First-principles data

formula, symmetry, system, measured, functional, remark, result
Cr₂MoZn₁₂, "I4/m, #87", cell parameters taken from Cr₂MoAu₁₂, -, DFT (LDA), "doubtful: the average over energy may be far from the value at the Fermi level itself, and can even change the other way", density of states within about 0.4 eV of the Fermi level 0.532 states/eV per atom
CaCu5-type SrCu₅, "P6/mmm, #191", "neutral missing Sr atom, Sr-rich chemical potentials", -, DFT (r2SCAN), -, unrelaxed formation energy 2.64 eV; change of net moment 0.0 μB
La₃In₅, "Cmcm, #63", -, -, DFT (r2SCAN), -, unscreened plasma energy of free electrons 2.25 eV; least unscreened plasma energy over polarisations 2.01 eV; lowest plasmon 11.60 eV; plasmonic quality −ε1/ε2 at 633 nm 0.10; sunlight absorbed by an opaque piece 44 %; daylight through a 10 nm film 27 %
tetragonal potassium bifluoride, -, -, -, DFT (r2SCAN), -, "electrons per atom (filled shells, K 3p) 6.0; band centre from the valence band top (filled shells, K 3p) -9.03 eV; electrons per atom (filled shells, H 1s) 0.3; band centre from the valence band top (filled shells, H 1s) -4.55 eV; electrons per atom (filled shells, F 2p) 5.7; band centre from the valence band top (filled shells, F 2p) -0.83 eV"
Mn₂TiO₆, "P-31m, #162", -, -, r²SCAN+U, -, vibrational free energy (50 K) 79 meV/atom; vibrational free energy (100 K) 78 meV/atom; vibrational free energy (200 K) 74 meV/atom; vibrational free energy (298 K) 63 meV/atom; vibrational free energy (600 K) -4 meV/atom; vibrational free energy (1000 K) -147 meV/atom
Ag₅BiSe₄, "Immm, #71", -, -, DFT (r2SCAN), has imaginary modes; without LO-TO splitting, top optical phonon 176 cm-1
Ba₅Ru₂O₁₀ (10-10), "P6₃/mmc, #194", "top layer a half-occupied layer of Ba₄O₂, then 2 O", -, DFT (r2SCAN), -, outer atoms move out from slab middle (O) -0.93 Å; outer atoms move out from slab middle (Ba) -0.19 Å
half-Heusler niobium iron antimonide (110)/silica(100) [P4₁2₁2] interface, -, -, -, r²SCAN+rVV10, -, shortest distance across 1.98 Å
LaAg₄Al₂, "I4/mmm, #139", -, -, DFT (r2SCAN), -, shear modulus 33.4 GPa; Young's modulus 89.5 GPa; Poisson ratio 0.34; density 7.68 g/cm³; hydrostatic bulk modulus 93.6 GPa; universal anisotropy index 0.83
C₁₃H₁₅ClN₂O₆, "P2₁, #4", -, -, r²SCAN+rVV10, -, "electrons per atom (filled shells, N 2p) 2.8; band centre from the valence band top (filled shells, N 2p) -6.09 eV; electrons per atom (filled shells, Cl 3p) 5.0; band centre from the valence band top (filled shells, Cl 3p) -2.99 eV"
Cu, Fm-3m, -, bulk modulus = 140 GPa (cold-drawn), DFT-PBEsol, -, bulk modulus 164 GPa
Be₂CoTe₃, "Imm2, #44", -, -, r²SCAN+rVV10, -, volume 23.6 Å³/atom
CuIn₂Se₄ (100), "I-4, #82", -, -, r²SCAN+rVV10, -, surface ionization energy 4.91 eV
Cs2Se3, Cmc21, holes, -, r²SCAN + spin-orbit coupling, "The undoped crystal's own electrons and holes change the coefficient by 10 μV/K or more up to 10¹⁹ per cm³ at 900 K, and the second set's often at heavier doping and lower temperature too. Those values, of which some even have their sign reversed, hang on the gap, and on giving electrons and holes the same relaxation time. r2SCAN usually makes a gap too narrow. HSE06 gives these bands a gap of 1.63 eV", Seebeck coefficient at 900 K (doping 1e+18 per cm³) -400 μV/K; Seebeck coefficient at 900 K (doping 1e+19 per cm³) 494 μV/K; Seebeck coefficient at 900 K (doping 1e+20 per cm³) 374 μV/K; Seebeck coefficient at 900 K (doping 1e+21 per cm³) 175 μV/K
NbVCP, "P-6m2, #187", -, -, DFT (r2SCAN), -, resistivity times mean free path along worst axis 15.1 ×10⁻¹⁶ Ω m²
gold(III) oxide, "Fdd2, #43", 300 K, -, DFT (r2SCAN), -, cubic forces at classical thermal displacements percent of harmonic 13; four phonon percent of heat carrying phonons scattering 5; tunnelling percent of conductivity 1
chromium nitride, "P-6m2, #187", ISPIN = 1, CrN (Fm-3m): volume = 8.92 Å³/atom (diffraction), DFT (r2SCAN), -, volume 7.9 Å³/atom
SrAg₂SeTe, "P3m1, #156", -, -, hybrid DFT (HSE06), -, theoretical band gap 1.21 eV
GeO, Pca21, -, -, r²SCAN+rVV10 shifted to the HSE06 gap, -, onset of direct absorption at 1 per μm 2.88 eV; theoretical onset above band gap 0.17 eV; onset of direct absorption at 10 per μm 4.23 eV; direct absorption at 589 nm 0.00 per μm; efficiency of an ideal solar cell 0.5 μm thick by direct absorption 5.2 %
Ca2MgPAs, Cmc21, +1.6% biaxial strain in the (010) plane, -, WC, -, "energy relative to the unstrained cell 3.713 meV/atom; mean in-plane stress, positive in tension 1.504 GPa"
ScZrCoIr, "F-43m, #216", -, -, DFT (r2SCAN), -, net moment 0.26 μB/atom
alpha-Y2Si2O7, P-1, holes, -, HSE06 + spin-orbit coupling, "The holes are so heavy that they may hop rather than move in bands, which the calculation assumes", Seebeck coefficient at 300 K (doping 1e+18 per cm³) 714 μV/K; Seebeck coefficient at 300 K (doping 1e+19 per cm³) 515 μV/K; Seebeck coefficient at 300 K (doping 1e+20 per cm³) 316 μV/K; Seebeck coefficient at 300 K (doping 1e+21 per cm³) 115 μV/K
aluminum(110)/monolayer antimony telluride contact, -, -, -, r²SCAN+rVV10, -, unrelaxed work of separation 0.748 J/m²; spacing 2.52 Å; work function of the contact 4.11 eV
(La₀.₇₅Dy₀.₂₅)₂O₃, "Ia-3, #206", random alloy, -, DFT (r2SCAN), -, mean nearest neighbour distances (La–O) 2.44 Å; mean nearest neighbour distances (Dy–O) 2.32 Å